NiPtZr2 (Amm2)
functional: PBEsol
heat of formation: -0.78 eV atom⁻¹

tetragonal W5Si3 (101)/monoclinic Ta2O5 (100)
functional: r²SCAN+rVV10
smallest cross-interface atomic separation: 1.76 angstrom
dipole-induced potential shift at the interface: -0.27 eV

MnEr2C4 (P-1)
functional: r²SCAN
remark: metallic, and in good metals electrons carry most of the heat
K/μ: 2.05
vl: 5.24 km/s
transverse sound velocity: 2.85 km/s
vm: 3.18 km/s
Debye temperature: 405 K
theoretical minimum κL: 1.1 W/(m·K)

Al4CdP4Te (R3m), on the lattice of CdAl4P4Se
functional: HSE06
computed min. direct gap: 1.716 eV

ScBaB12 (Fm-3m)
functional: r²SCAN
heat of formation: -0.36 eV atom⁻¹

Pt7Y (Fm-3m), on the lattice of ScPt7
functional: HSE06
computed band gap: 0.00 eV

podlesnoite (BaCa2C2O6F2)
functional: HSE06
computed band gap: 6.78 eV

SnPtO4 (Pmn2_1), temperature: 300
functional: Boltzmann equation in r²SCAN
BTE-calculated mean phonon thermal conductivity κph at 300 K using the r²SCAN functional: 30.55 W/(m·K)
average frequency-normalised phonon broadening at 300 K at the r2SCAN level: 0.5 %
ratio of coherence conductivity κc to total lattice thermal conductivity κL at 300 K (BTE with the r2SCAN functional): 1.00 %

ZnIrRhY2 (Imm2)
functional: r²SCAN
elastic tensor component C11: 179 GPa
elastic tensor component C12: 89.5 GPa
elastic tensor component C13: 111 GPa
elastic tensor component C22: 189 GPa
elastic tensor component C23: 61.8 GPa
elastic tensor component C33: 206 GPa

ZnSr2N2 (I4/mmm), electrons in the conduction band
functional: r²SCAN + SOC
remark: The undoped crystal's own electrons and holes change the coefficient by 10 μV/K or more up to 10¹⁸ per cm³ at 900 K, and the second set's often at heavier doping and lower temperature too. Those values hang on the gap, and on giving electrons and holes the same relaxation time. r2SCAN usually makes a gap too narrow. HSE06 gives these bands a gap of 1.64 eV
thermoelectric power (TEP) at 900 K with doping of 1e+18 per cubic centimetre: -680 μV/K
thermoelectric power (TEP) at 900 K with doping of 1e+19 per cubic centimetre: -541 μV/K
thermoelectric power (TEP) at 900 K with doping of 1e+20 per cubic centimetre: -353 μV/K
thermoelectric power (TEP) at 900 K with doping of 1e+21 per cubic centimetre: -196 μV/K

Zn2SrBaF8 (I-4)
functional: r²SCAN
Fröhlich polaron constant α of conduction electrons: 5.69
Fröhlich α (holes): 14.6
⟨ħω_LO⟩: 33 meV

samarium orthoaluminate (Pnma)
functional: r²SCAN+D3
unit cell dimension a: 5.268 angstrom
b: 7.443 angstrom
length of lattice vector c: 5.271 angstrom
measured: a = 5.29, b = 7.474, c = 5.291 Å (diffraction, on the paper's own axes)

C6H16N2O7P2Zn (P-1)
functional: r²SCAN+rVV10 shifted to the HSE06 gap
refractive index at 589 nm for light polarized at 31° to b: 1.62
refractive index at 48° from [001] at a wavelength of 589 nm: 1.63
refractive index at 589 nm for light polarized at 35° to a: 1.64

indium monosulfide (C2/m)
functional: r²SCAN
volume: 24.9 A^3/atom
measured: InS (Pnnm): volume = 23.29 Å³/atom (diffraction)

amorphous Si60Al32Y8 oxynitride with 10% N
functional: a learned potential
mass density ρm: 2.733 g/cm3
atomic density: 74.828 atoms/nm³
mean coordination number (CN) of cations: 4.267

C22H22MnN8O6S2 (P-1)
functional: r²SCAN+rVV10
∂Eg/∂p: -204 meV/GPa
computed V(dE_g/dV): 2.34 eV
computed derivative of the smallest direct gap with respect to ln V: 2.31 eV
fractional change in magnetic moment per fractional change in volume: 0.00
bulk modulus (K): 11.5 GPa

niobium diantimonide (C2/m)
functional: r²SCAN
ratio of absorption cross-section to particle volume for a small sphere suspended in water at wavelengths of 400 to 700 nm: 7.3 μm²/μm³
ratio of absorption cross-section to particle volume for a small sphere suspended in water at wavelengths of 700 to 1350 nm: 2.8 μm²/μm³

AuAg3Se2 (R32)
functional: PBEsol
density of electronic states g(E) within roughly 0.4 eV on either side of the Fermi level: 0.096 states/eV per atom

AlZn2La2 (Cmmm)
functional: r²SCAN
interband ε2 at 3 eV: 9.1
interband ε2 at 5 eV: 7.2

Sb2Se3 (Fdd2)
functional: r²SCAN + SOC
remark: The undoped crystal's own electrons and holes change the coefficient by 10 μV/K or more up to 10¹⁸ per cm³ at 300 K, up to 10¹⁹ at 600 K and up to 10²⁰ at 900 K, and the second set's often at heavier doping and lower temperature too. Those values, of which some even have their sign reversed, hang on the gap, and on giving electrons and holes the same relaxation time. r2SCAN usually makes a gap too narrow. HSE06 gives these bands a gap of 0.39 eV
intrinsic conductivity normalised by the relaxation time τ at 300 K: 0.038 ×10¹⁸ per Ω m s
intrinsic conductivity normalised by the relaxation time τ at 600 K: 0.71 ×10¹⁸ per Ω m s
intrinsic conductivity normalised by the relaxation time τ at 900 K: 2.8 ×10¹⁸ per Ω m s

ZnMgBr4 (C2/m)
functional: r²SCAN+rVV10
formation energy relative to the convex hull: 25 meV atom⁻¹
E_coh per atom: 2.91 eV atom⁻¹
D_calc: 4.41 g/cm3

Pt2CoNa2O6 (C2/m)
functional: r²SCAN+U
mean Bader effective charge QB of Na: 0.88 e
mean Bader effective charge QB of Co: 1.37 e
mean Bader effective charge QB of Pt: 1.54 e
mean Bader effective charge QB of O: -1.04 e

Gd-211 (Gd211)
functional: r²SCAN+rVV10
spin moment of gadolinium: 6.86 Bohr magnetons
spin moment of copper: 0.62 Bohr magnetons

MoBa3OSe4 (Pnma)
functional: r²SCAN
D_calc: 5.24 g/cm3
energy above the convex hull of competing phases: 162 meV atom⁻¹
E_coh per atom: 4.66 eV atom⁻¹

TeSO4 (Cc)
functional: r²SCAN+rVV10
G-modulus: 22 GPa
Young's modulus: 54 GPa

NbTa3Li4O12 (R3), Nb_{Ta} defect, site 3a at 0 0 0.39
functional: r²SCAN with HSE06 band edges
N_unpaired (q = +3): 1
N_unpaired (q = +2): 0.00
N_unpaired (q = 0): 0.00
N_unpaired (q = -1): 1

Ag2Mg3La (C2/m)
functional: r²SCAN
plasma energy ħω_p: 3.75 eV
rms electron group velocity at EF: 4.15 ×10⁵ m/s
product of electrical resistivity ρ and carrier mean free path λ: 15.9 ×10⁻¹⁶ Ω m²
minimum plasma frequency: 3.03 eV
maximum plasma frequency: 4.35 eV
product of resistivity and electron mean free path along the most favourable axis: 12.2 ×10⁻¹⁶ Ω m²

NiKO2 (P2_12_12_1)
functional: r²SCAN+U
heat of formation: -1.20 eV atom⁻¹

C10H12CdN4O4 (P-1)
functional: r²SCAN
r2SCAN band gap without spin-orbit coupling: 4.17 eV

In0.75Ga0.25As0.875Sb0.125–GaSb heterointerface, pseudomorphic on AlP0.0625Sb0.9375(001)
functional: HSE06 + SOC
band offset CBM(GaSb) − CBM(In0.75Ga0.25As0.875Sb0.125): 0.845 eV
band offset VBM(In0.75Ga0.25As0.875Sb0.125) − VBM(GaSb): -0.382 eV
computed energy gap of In0.75Ga0.25As0.875Sb0.125: 0.104 eV
computed energy gap of GaSb: 0.568 eV

Sr2MnSi2O7 (P-421m)
functional: r²SCAN+U
K/μ: 2.36
vl: 6.07 km/s
transverse sound velocity: 3.16 km/s
vm: 3.53 km/s
Debye temperature: 434 K
theoretical minimum κL: 1.2 W/(m·K)

Ba0.1Ca0.9MoO4 (I41/a), random alloy
functional: r²SCAN
volume: 13.3 A^3/atom